First-principles data

Li4BaAs2 in R-3m was studied in PBEsol, where its cell volume per atom equals 20 Å3/atom.
Ti8CN4 in P-4m2 was studied in r2SCAN, where its cell volume per atom equals 12 Å3/atom.
Within HISS, InPt2Zn in Cmcm is found to have a cell volume per atom of 16 Å3/atom.
Within HSE12, Au2TaZr2 in I4/mmm is found to have a cell volume per atom of 19 Å3/atom.
Hf2Ti2Pd in I4/mmm (no spin) was studied in r2SCAN, where its cell volume per atom equals 18 Å3/atom.
Within r2SCAN, Rh6Ce2H in Fm-3m is found to have a cell volume per atom of 15 Å3/atom.
Within r²SCAN+rVV10, C10H13Cl3CoN4 in Cc is found to have a cell volume per atom of 11 Å3/atom.
Within r²SCAN+rVV10, BiNi2 in Cmcm is found to have a cell volume per atom of 18 Å3/atom.
Within PBEsol, NiAuSn8 in C222 (-1% biaxial strain in the (001) plane) is found to have a cell volume per atom of 23 Å3/atom.
In the lab, KVO3 (Pbcm) shows a volume of 15.87 Å³/atom (diffraction). Within r2SCAN, KVO3 in Pbcm is found to have a cell volume per atom of 16 Å3/atom.
Within r2SCAN, IrAgO3 in F-43m is found to have a cell volume per atom of 13 Å3/atom.
Within PBEsol, CuCo7Ta3Nb in P3m1 is found to have a cell volume per atom of 12 Å3/atom.